Computed values

Task: estimate the HSE06 result for the niobium 3d5/2 core state in monoclinic LaNbO4.
Answer: core-level binding energy referenced to the VBM 202.62 eV

Q: What does r²SCAN give for PtZn2 (P-3m1)?
A: The DOS near EF (about ±0.2 eV) is 0.397 states/eV per atom.

Task: estimate the r²SCAN result for Ga2Ir2Sc (P4/mbm).
Answer: enthalpy of formation -0.68 eV atom⁻¹

Q: What does HSE06 give for a P_Ti center in a-O66.67Ti33.33 (remark: this method failed its lab check; a learned potential made the glass; the carrier often lies away from the defect)?
A: The σ[ε(+1/0)] over sites, level referenced to the VBM is 0.10 eV.

Task: estimate the r²SCAN shifted to the HSE06 gap result for SrCaHfSnO6 (F-43m).
Answer: direct absorption edge (α = 10 μm⁻¹) 6.49 eV, direct optical absorption coefficient α at λ = 589 nm 0.00 per μm and limiting efficiency of a 0.5-micrometre-thick solar cell based on the direct absorption spectrum 0.0 %

Task: estimate the HSE06 + spin-orbit coupling result for electron carriers in MoO6W (R3m).
Answer: maximum S²σ/τ at 300 K 9.7 ×10¹⁰ W/(m K² s), maximum S²σ/τ at 600 K 36 ×10¹⁰ W/(m K² s) and maximum S²σ/τ at 900 K 66 ×10¹⁰ W/(m K² s)

Task: estimate the r²SCAN+rVV10 result for Pm-3n Nb3Au(100) on Pnma Na2S5(001).
Answer: minimum interfacial distance 2.32 Å and interface dipole potential step ΔV -0.792 eV

Q: What does r²SCAN give for the Mössbauer signal from 119Sn nuclei in Pd9Sb2Sn (P4/mmm)?
A: The δ(Sn) relative to CaSnO3 or SnO2 is 1.67 mm/s, the Sn quadrupole splitting is 0.08 mm/s, the EFG tensor eigenvalue Vzz for Sn is -1.00 ×10²¹ V/m² and the tin electric field gradient (EFG) asymmetry parameter is 0.00.

Task: estimate the r²SCAN result for Y2PtN2 (I4/mmm).
Answer: modulus of elasticity in shear 91.7 GPa, tensile modulus 232 GPa, Poisson ratio 0.26, ρ_calc 8.87 g/cm3, bulk modulus under hydrostatic loading 163 GPa and Ranganathan–Ostoja-Starzewski anisotropy index 0.53

Task: estimate the r²SCAN result for columbite MgNb2O6.
Answer: largest eigenvalue of κ_lat (r2SCAN, phonon BTE, T = 600 K) 4.34 W/m-K

Q: What does LDA+SOC give for KCuC2 (P4/mmm) (remark: without LO-TO splitting)?
A: The highest optical phonon frequency at Γ is 1989 cm-1.
Experimentally, KCuC2 (P42/mmc) has a highest zone-centre phonon of 1959 cm⁻¹ (powder, Raman).

Q: What does r²SCAN give for CoGeLi (P4/nmm)?
A: The interband ε2 at 3 eV is 11 and the interband ε2 at 5 eV is 7.7.